Simulation summary

As measured, AsS (P21/c) has a volume of 24.98 Å³/atom (293 K, diffraction). According to SCAN+rVV10, AsS (space group P63mc, #186) has a cell volume per atom of 23.5 Å^3/atom.
At the PET-OMat-S (machine-learned potential) level, KCuH3 (space group I4/mmm, #139) shows a cell volume per atom of 12.2 Å^3/atom.
When unstrained AuCu (P4/mmm) is measured, the volume is 14.39 Å³/atom (diffraction). At the DFT-r2SCAN level, AuCu (space group Pm-3m) (-2.4% biaxial strain in the (001) plane) shows a cell volume per atom of 14.6 Å^3/atom.
According to DFT-HSE06, VGaRu2 (space group P4/mmm, #123) has a cell volume per atom of 13.2 Å^3/atom.
At the DFT-r2SCAN level, BaPbAl4O8 (space group Imm2) shows a cell volume per atom of 14.0 Å^3/atom.
According to DFT-r2SCAN, Ba2PbO3 (space group P-1, #2) has a cell volume per atom of 22.5 Å^3/atom.
At the r²SCANh level, Ca15Sc(BO3)(SeO3)15 (space group P1, #1) shows a cell volume per atom of 13.9 Å^3/atom.
At the r²SCAN+D3(BJ)-ATM level, ZnAl2SnO6 (space group R3, #146) shows a cell volume per atom of 9.7 Å^3/atom.
According to DFT-HSE06, ordered In0.2Ga0.8P0.4Sb0.6 (space group R3m, #160) has a cell volume per atom of 26.5 Å^3/atom.
At the PET-OMat-S (machine-learned potential) level, Zr6Si2BC (space group C2/m) (1 + 1 superlattice) shows a cell volume per atom of 17.6 Å^3/atom.
When Lu(OH)2Cl (Pnma) is measured, the volume is 11.40 Å³/atom (140 K, diffraction). At the r²SCAN+rVV10 level, Lu(OH)2Cl (space group Pnma, #62) shows a cell volume per atom of 11.2 Å^3/atom.
According to DFT-HSE06, Sc2Cu2Al2InSn (space group Cmmm, #65) (under biaxial strain of +1.5% in the (100) plane) has a cell volume per atom of 18.4 Å^3/atom.
At the MACE-MPA-0 (machine-learned potential) level, LaZn3Si (space group P4mm, #99) shows a cell volume per atom of 19.2 Å^3/atom.
At the r²SCAN+rVV10 level, Rb4Zr6CCl18 (space group C2/m, #12) shows a cell volume per atom of 26.8 Å^3/atom.
According to DFT-r2SCAN, C15 Laves phase GdRu2 (space group Fd-3m) has a cell volume per atom of 18.2 Å^3/atom.
At the DFT (LDA) level, Rb3ClBr2 (space group P-3m1, #164) shows a cell volume per atom of 35.6 Å^3/atom.